DFT results

1. Nb₃InBi in P4mm: r2SCAN+rVV10 average volume per atom 21.2 Å^3/atom
2. potassium germyl in P2₁/m: PET-OMAD-S (machine-learned potential) average volume per atom 16.2 Å^3/atom
3. ordered CaMg₀.₇₅Cd₀.₂₅ in Im3̄m: r2SCAN+SOC average volume per atom 30.3 Å^3/atom
4. ordered Hg₀.₅Zn₀.₅S₀.₂₅Te₀.₇₅ in Pm: r²SCAN average volume per atom 29.5 Å^3/atom
5. NbMo3 in P4/mmm: r²SCAN average volume per atom 16.1 Å^3/atom
6. HfZrC in C2/m: r²SCAN average volume per atom 16.8 Å^3/atom
7. ZnLuAlSe4 in I-4, at 2 GPa: PBEsol average volume per atom 22.3 Å^3/atom
8. C₁₁H₉ClN₄O₄ in P1̄: r2SCAN+rVV10 average volume per atom 10.0 Å^3/atom
9. LaMoN₃ in P2₁/m, +2% isotropic strain within the (001) plane: r²SCAN average volume per atom 17.1 Å^3/atom
10. Y₂ZnIn in Imm2: PBEsol average volume per atom 23.7 Å^3/atom
11. Mn₂CSb in P6₃/mmc: HSE06 (remark: doubtful) average volume per atom 15.9 Å^3/atom
12. FeCo₂B in Pnma, +2.4% isotropic strain within the (010) plane: PBEsol average volume per atom 9.4 Å^3/atom
13. CaLaAgSe3 in Cmcm: r2SCAN+rVV10 average volume per atom 26.0 Å^3/atom
14. NaLiMgTe₂ in I4̄m2: PBEsol average volume per atom 28.1 Å^3/atom
15. MgZnAl in Imma: r2SCAN-L average volume per atom 17.1 Å^3/atom
16. CsCuUSe₃ in Cmcm: r2SCAN+rVV10 average volume per atom 28.9 Å^3/atom; vs expt.: volume 29.22 Å³/atom (153 K, diffraction)
17. CdPaTaO₆ in P3̄1c: r²SCAN average volume per atom 13.9 Å^3/atom
18. ordered YSc₀.₅In₀.₅N₂ in P4/mmm, -0.5% isotropic strain within the (001) plane: HSE06 average volume per atom 13.2 Å^3/atom
19. InAl₇N₅As₃ in Pm: MACE-MPA-0 (machine-learned potential) average volume per atom 15.2 Å^3/atom
20. Ta₂CrRu₅B₂ in P4/mbm: r²SCAN average volume per atom 12.7 Å^3/atom
21. NaLa₂WO₆ in P2₁/c: r2SCAN+U average volume per atom 13.7 Å^3/atom
22. MgInSi in P1̄: r²SCAN average volume per atom 22.1 Å^3/atom
23. Mg₆ZnSn in Amm2: r²SCAN average volume per atom 21.4 Å^3/atom
24. Ti₃Cr₂Si₃ in P6₃/mcm: r²SCAN average volume per atom 13.7 Å^3/atom
25. Li₄TiIrO₆ in C2: r²SCAN average volume per atom 8.8 Å^3/atom
26. MnAl₂TiO₆ in R3: r2SCAN+U average volume per atom 9.5 Å^3/atom
27. Hf₂NiSb in P2₁/m: r²SCAN average volume per atom 19.2 Å^3/atom
28. SiSeS in Cmmm: r2SCAN+rVV10 average volume per atom 24.8 Å^3/atom
29. InTiF₄ in C2/c: r2SCAN+U average volume per atom 15.2 Å^3/atom
30. Ag₂CuSbTe₄ in I4̄2m: PET-OMat-S (machine-learned potential) average volume per atom 32.0 Å^3/atom
31. MnTaGaC in P3̄m1: MACE-MPA-0 (machine-learned potential) average volume per atom 12.7 Å^3/atom
32. YAg₂Al₃ in P6/mmm: r²SCAN average volume per atom 18.6 Å^3/atom